Task: estimate the HSE06 result for LaHfCu₂ in No. 123.
Answer: K0 79 GPa

Q: What does r2SCAN give for a neutral Sr vacancy in Sr2ScF7 in P21/c (site 4e at 0.24 0.06 0.32, Sr-rich)?
A: The formation enthalpy is 14.91 eV.

Task: estimate the r2SCAN result for Ag₃Al₅ in No. 187 (remark: doubtful).
Answer: DOS within ~0.2 eV of EF 0.318 states/eV per atom

Q: What does Boltzmann transport at a constant relaxation time (r2SCAN's bands fitted to HSE06's, with spin-orbit coupling) give for RhPTe in P213 (temperature: 600, bands: hse06, doping: 21)?
A: The thermoelectric power for 10²¹ holes/cm³ at 600 K assuming a constant relaxation time is 87 uV/K, the hole transport effective mass at 600 K and a carrier density of 10²¹ cm⁻³ is 0.43 m_e, the complexity factor Nv*K* for p-type doping of 10²¹ carriers/cm³ at 600 K is 6.8, the (S²σ)_max for hole doping (CRTA, τ = 10 fs, T = 600 K) is 58.1 μW/(cm K²), the p-type PF_max (best axis, 600 K, τ = 10 fs) is 58.1 μW/(cm K²) and the p-type power factor anisotropy at 600 K (best-axis peak over worst-axis value at the same doping) is 1.0.

Q: What does r2SCAN give for Ca₂PdIn in No. 123?
A: The ρλ along the c-axis is 10.59 10⁻¹⁶ Ω m².

Q: What does r2SCAN+rVV10 give for amorphous As31Ge28Se25Te16 (remark: a learned potential made the glass; its conductivities tend to be high)?
A: The κ_min (Cahill-Pohl, 300 K) is 0.31 W/(m·K), the high-T Cahill-Watson-Pohl minimum thermal conductivity is 0.32 W/(m·K), the vL is 2.57 km s⁻¹ and the transverse speed of sound is 1.42 km s⁻¹.

Q: What does r2SCAN give for the neutral V(Be) defect in BeSnAsP in No. 24 (Be-rich limit)?
A: The change in total magnetization is 0.0 Bohr magnetons.

Measurements on NaNCO (R3m) at ambient pressure find a volume of 13.93 Å³/atom (diffraction).
Q: What does r2SCAN+rVV10 give for NaNCO in R3m (at 2.5 GPa)?
A: The atomic volume is 12.5 Å^3/atom.

Task: estimate the r2SCAN with HSE06 band edges result for the Al(Mg) defect in columbite-type magnesium metavanadate in No. 60 (remark: further charges may be stable).
Answer: donor level (0/+1) above Ev 2.88 eV and donor ionization energy (0/+1) 0.68 eV

Q: What does r2SCAN+rVV10 give for CuSbS₃ in No. 148 (remark: may be too low, without LO-TO splitting)?
A: The ω_max is 343 cm-1.

Task: estimate the r2SCAN+rVV10 result for GaAlS₃ in No. 36.
Answer: C11 144 GPa, C12 19.2 GPa, C13 37.7 GPa, C22 44.2 GPa, C23 7.9 GPa and C33 184 GPa

Q: What does r2SCAN give for Ca₂InSnN in No. 123?
A: The bandwidth of hyperbolic dispersion is 0.00 eV and the avg. Im ε_inter for λ from 800 to 2500 nm is 14.

Task: estimate the r2SCAN+rVV10 result for Pb₉(ClO₄)₂F₁₆ in No. 148.
Answer: Cl–O nearest-neighbor distance 1.45 Å and Pb–F nearest-neighbor distance 2.33 Å

Task: estimate the PBEsol on HSE06 bands with spin–orbit coupling result for CaInGeH in P3m1 (remark: doubtful).
Answer: electron mobility averaged over all directions at 300 K 170.2 cm2/V·s, μn (⊥ c, T = 300 K) 220.1 cm2/V·s, μe along c at 300 K 70.33 cm2/V·s, p-type carrier mobility at 300 K (orientational average) 273.1 cm2/V·s, hole mobility perpendicular to the c axis at 300 K 360.4 cm2/V·s and mobility of holes in the c direction at 300 K 98.43 cm2/V·s

Task: estimate the r2SCAN result for K₂Li₂IrO₄ in No. 12.
Answer: calculated bandgap 0.18 eV

As measured, undoped CdSiP2 (chalcopyrite, I-42d) has a band gap of 2.2 eV (0 K).
Task: estimate the HSE06 result for the Cr(Cd) defect in cadmium silicon diphosphide chalcopyrite (1 out of 10).
Answer: calculated largest spacing between adjacent energy levels near the Fermi level 1.734 eV, calculated ε(lowest unoccupied) − ε(highest occupied) 1.734 eV, net spin magnetisation per cell 4 Bohr magnetons and maximum spin magnetic moment on a single atom 3.557 Bohr magnetons

Task: estimate the r2SCAN+U result for TlNiPuCl₆ in No. 163.
Answer: net magnetization 0.00 μB per atom

Q: What does r2SCAN give for RhPt₉Cu₂ in No. 123?
A: The density of states at the Fermi level with spin-orbit coupling is 0.94 per eV per atom and the atomization energy per atom with SOC is 5.03 eV/atom.

Q: What does r2SCAN give for Sn₃GeO₅ in No. 4?
A: The vibrational frequency with the highest IR intensity is 518 cm-1, the maximum IR mode intensity is 928 km/mol, the total infrared intensity is 7778 km/mol and the maximum polar-mode LO frequency ωLO is 760 cm-1.

Task: estimate the dielectric-dependent PBE0 result for amorphous Si0.9Zr0.1O1.22N0.52 on GaN (remark: a learned potential made the glass).
Answer: calculated band-gap energy of the gate insulator 6.693 eV

Q: What does r2SCAN give for Y3RuGa in Fmmm?
A: The E_form is -0.46 eV/atom.

In the lab, DyVO4 (I41/amd) shows a band gap of 3.65 eV (powder, diffuse reflectance).
Task: estimate the HISS result for DyVO4 in I41/amd.
Answer: calculated bandgap 4.83 eV

Task: estimate the r2SCAN result for Ta₉Nb₂ in No. 12.
Answer: C46 -2.2 GPa

Q: What does r2SCAN give for RbSrH₂F in No. 123?
A: The Vzz(F) is -1.29 ×10²¹ V/m² and the (Vxx − Vyy)/Vzz at the F site is 0.00.